DFT results

Task: estimate the hybrid DFT (HSE06) result for H in an interstitial position in stibnite (Sb2S3).
Answer: (−/+) level relative to the valence band maximum 1.37 eV and (−/+) level's depth below the conduction band minimum 0.46 eV

Q: What does DFT (r2SCAN) give for YGaO3 (space group #167)?
A: The rate of change of the band gap with pressure is 61.1 meV/GPa, the theoretical volumetric deformation potential of the energy gap is -11.9 eV, the theoretical dE_g^dir/d ln V is -11.9 eV and the bulk modulus B is 195 GPa.

Task: estimate the r2SCAN+rVV10 result for Cs3TeSe (space group #174).
Answer: energy above the ground-state hull 0.0 meV/atom, atomisation energy per atom 2.74 eV per atom, density ρ 4.29 g cm⁻³ and ΔHf (incl. SOC) -1.234 eV per atom

Q: What does DFT (r2SCAN) give for NaBa3BiO6 (space group #167)?
A: The Ba quadrupolar coupling magnitude is 55.9 MHz, the highest-frequency Ba NQR line is 29.5 MHz, the EFG Vzz (Bi) is -1.07 ×10²¹ V/m², the Bi quadrupolar asymmetry parameter ηQ is 0.00, the Bi quadrupolar coupling magnitude is 10.9 MHz and the highest-frequency Bi NQR line is 1.82 MHz.

Q: What does SevenNet-l3i5 (machine-learned potential) give for Rb2ZnI3Cl (space group #71)?
A: The ΔHf is -1.26 eV per atom.

Task: estimate the HSEsol result for LiAlMo2O8 (space group #2).
Answer: average volume per atom 12.2 Å³ per atom
Experimentally, it has a volume of 12.83 Å³/atom (diffraction).

Q: What does r2SCAN+rVV10 give for the (101) surface of ZnSnSb2 (space group I-42d) (ending in Sb over Zn and, on the other side, ending in Zn over Sb)?
A: The mean surface energy γ is 0.71 J m⁻² and the mean tensile surface stress averaged over in-plane directions is 1.2 N/m.

Q: What does DFT (r2SCAN) give for Ti substituting for Mn (site 1 of 2) in Mn4AuC2As (space group P-6m2) (1 in 16)?
A: The a-axis length is 3.000 Å, the c lattice constant is 12.24 Å, the mean distance between the dopant and its 3 nearest neighbours is 2.118 Å and the relative change in volume per atom is 0.958 %.